Computed values

Ba2LaInS5 in Cmc2_1, orthorhombic / hybrid DFT (HSE06) / calculated band gap: 2.5 eV
NaRhTeO6 in P-31c, trigonal / hybrid DFT (HSE06) / calculated band gap: 1.2 eV
NaSb in P2_1/c, monoclinic / r2SCAN+D4 / calculated band gap: 0.7 eV; vs experimental value: band gap 0.82 eV
CrN in P-6m2 / hybrid DFT (HSE06) / calculated band gap: 0.0 eV
UPd2Al3 in P6/mmm, hexagonal / DFT (r2SCAN) / calculated band gap: 0.0 eV; vs experimental value: band gap 0 eV (a metal, no gap)
cubic BaTiO3 in Pm-3m, -1.6% biaxial strain in the (001) plane / GW (G0W0@PBE) / calculated band gap: 3.1 eV; vs experimental value: unstrained BaTiO3 (Pm-3m): band gap 3.41 eV (thermal gap from high-temperature equilibrium conductivity (above 600 C), conductivity minimum vs PO2)
Zn2GaCr3Te8 in R-3m / hybrid DFT (HSE06) / calculated band gap: 0.1 eV
LiCuO2 in Pmmm, orthorhombic / r2SCAN+U / calculated band gap: 1.0 eV
LaPa2O6 in Immm / hybrid DFT (HSE06) / calculated band gap: 0.0 eV
Ti2RhZn in Fm-3m, cubic / optPBE-vdW / calculated band gap: 0.0 eV
Ba2Sr2As2O in I4/mmm, tetragonal / TASK / calculated band gap: 1.7 eV
C10H4N2S2 in P-1, triclinic / HSE06+D3(BJ) / calculated band gap: 2.5 eV
MnAu5Al in P4/mmm, tetragonal / DFT (r2SCAN) / calculated band gap: 0.0 eV
PbHg4S5 in P3m1, trigonal / hybrid DFT (HSE06) / calculated band gap: 0.5 eV
As8Te3 in R-3m, -4.5% biaxial strain in the (0001) plane / rev-vdW-DF2 / calculated band gap: 0.0 eV
PbSrSc4O8 in P-31m, on the lattice of BaSrSc4O8 / DFT (r2SCAN) / calculated band gap: 3.5 eV